For gold, the electron affinity is 223 kJ/mol.

Mercury has no positive electron affinity: its atomic anion is unbound.

For thallium, the electron affinity is 31 kJ/mol.

The measured electron affinity of lead is 34 kJ/mol.

Bismuth's electron affinity is 91 kJ/mol.

The electron affinity of astatine is 233 kJ/mol.

The electron affinity of radon is not positive, as its atom forms no stable anion.

Thorium has an electron affinity of 59 kJ/mol.

In the gas phase, uranium has an electron affinity of 30 kJ/mol as a free atom.